Compound & Symmetry & Case & Theory & Remark & Result & lab value \\
\hline
Nb4Ga2C & Fd-3m & - & r2SCAN & - & CIELAB lightness L* 78; a* value 2; CIE 1976 b* coordinate 2; CIE 1976 a,b chroma 3 & - \\
Ba3Tl2O6 & I4/mmm & - & PBEsol & - & mean density of states in a window of roughly ±0.4 eV centred on E$_{F}$ 0.079 states/eV per atom & - \\
NpNaI$_{6}$ & No. 148 & neptunium-237 Mössbauer spectra & r2SCAN & - & chemical isomer shift of neptunium with respect to NpAl$_{2}$ -5 mm/s & - \\
AlMoMnW & No. 216 & - & r2SCAN & - & lowest optical-branch frequency at the BZ center (negative for an imaginary mode) 174.5 cm⁻¹ & - \\
FeSbO$_{4}$ & No. 65 & - & r²SCAN+U & - & mean free path at which the normalized cumulative κ$_{ph}$ reaches 0.5 at 300 K in r²SCAN+U BTE calculations 58.6 nm; four-phonon contribution to the total scattering rate of heat-carrying phonons at 300 K (BTE, r2SCAN+U) 4.0 % & - \\
SnB$_{2}$TiS$_{6}$ & No. 148 & - & HSE06 & without LO-TO splitting & highest optical phonon frequency at Γ 831 cm⁻¹ & - \\
tetragonal MnPd(110)/tetragonal HgCdTe$_{2}$(100) [zincblende (110)] & - & - & r²SCAN+rVV10 & this method failed a lab check: work of separation & W$_{sep}$ 1.55 J/m^2 & - \\
Zn$_{4}$Ni$_{4}$Y$_{3}$ & No. 71 & - & r2SCAN & - & unscreened intraband plasma energy 3.55 eV; lowest of the three principal unscreened plasma energies 2.78 eV; first (lowest) plasmon energy 13.63 eV; plasmonic quality factor −ε$_{1}$/ε$_{2}$ at 633 nm 0.41; solar absorptivity of the opaque material 33 %; visible light transmittance of a 10 nm film 22 % & - \\
AlInZnO$_{4}$ & No. 63 & In antisite on the Zn site ($\mathrm{In_{Zn}}$) & HSE06 & - & E(+1/0) - E$_{VBM}$ 3.30 eV; E$_{CBM}$ - E(+1/0) 0.03 eV & - \\
MnYbF$_{7}$ & No. 4 & - & r²SCAN+U shifted to the HSE06 gap & - & refractive index at 589 nm for light polarized at 6° to a 1.57; refractive index along the b axis at 589 nm 1.58; refractive index n for 589 nm light polarised almost normal to the a–b plane 1.59 & - \\
junction between KTaO$_{3}$ and Sr$_{0.5}$Pb$_{0.5}$SnO$_{3}$, (001) orientation, at the in-plane lattice constant of SrSnO$_{3}$ & - & - & a dielectric-dependent hybrid with spin–orbit coupling & - & valence band offset E$_{v}$(KTaO$_{3}$) − E$_{v}$(Sr$_{0.5}$Pb$_{0.5}$SnO$_{3}$) -0.542 eV; computed band gap of KTaO$_{3}$ 3.658 eV; computed band gap of Sr$_{0.5}$Pb$_{0.5}$SnO$_{3}$ 3.318 eV & - \\
UBe$_{2}$CsF$_{8}$ & No. 155 & - & r²SCAN+U shifted to the HSE06 gap & - & static refractive index n(0) 1.46; high-frequency relative permittivity 2.15; refractive index at a wavelength of 589 nm 1.48; Δn (long-wavelength limit) 0.009; birefringence at a wavelength of 589 nm 0.012; Abbe no. 43 & - \\
RhPdPtCu & P4mm & - & r2SCAN & - & V$_{zz}$(Cu) -0.05 ×10²¹ V/m² & - \\
CuPbCsS$_{2}$ & No. 13 & - & r²SCAN+rVV10 & - & CBM effective mass 0.41 m_e & - \\
YMnC2 & Cmcm & - & r2SCAN & - & site magnetic moment (max.) 1.95 Bohr magnetons; saturation magnetisation μ_0M_s 0.45 T; magnitude of the spin polarisation of the Fermi-level density of states 30 %; energy gain of the FM state over the most stable alternative spin configuration 20 meV per magnetic atom & - \\
ordered ZnS$_{0.25}$Se$_{0.25}$Te$_{0.5}$ & No. 156 & - & r2SCAN & - & lowest optical-branch frequency at the BZ center (negative for an imaginary mode) 36.90 cm⁻¹; κ$_{l}$,avg (300 K) 7.816 W m-1 K-1; lattice thermal conductivity perpendicular to the c axis at 300 K 8.409 W m-1 K-1; lattice contribution to the c-axis thermal conductivity at 300 K 6.630 W m-1 K-1; κ$_{l}$,avg (300 K, no isotope scattering) 8.042 W m-1 K-1 & - \\
ordered CdSiAs$_{0.5}$P$_{1.5}$ & No. 5 & 300 K & r2SCAN & - & phonon frequency below which 50% of the heat is carried for a grain size of 100 nm 54 cm⁻¹; phonon frequency below which 90% of the heat is carried for a grain size of 100 nm 176 cm⁻¹ & - \\
SrCdSn2Cl8 & P-1 & - & r²SCAN+rVV10 & - & barycentre of the filled part of the Cl 3p band referenced to the valence band edge E$_{v}$ -2.45 eV & - \\
cubic SrCl$_{2}$(111)/zinc-blende ZnTe(110) heterostructure & - & - & r²SCAN+rVV10 with HSE06 band edges & - & valence band offset E$_{v}$(SrCl$_{2}$) − E$_{v}$(ZnTe) -2.91 eV; conduction band offset E$_{c}$(SrCl$_{2}$) − E$_{c}$(ZnTe) 1.70 eV & - \\
GaCaP(001) surface & No. 62 & - & r2SCAN & - & WF 3.98 eV & - \\
Pd7Se2 & P21/c & - & r2SCAN & - & V$_{zz}$(Se) 3.87 ×10²¹ V/m²; selenium electric field gradient (EFG) asymmetry parameter 0.80 & - \\
Rb & Im-3m & - & PBEsol & - & volume per atom 86.4 Å³/atom & volume = 88.70 Å³/atom (90 K, diffraction) \\
CoCrSe$_{2}$ & No. 162 & - & BLYP & doubtful: it includes the strain energy of another functional's geometry & formation energy from the elements -0.09 eV atom⁻¹ & - \\
Nb$_{2}$PSe$_{10}$ & No. 18 & - & r²SCAN+rVV10 & - & volume per atom 28.4 Å³/atom & - \\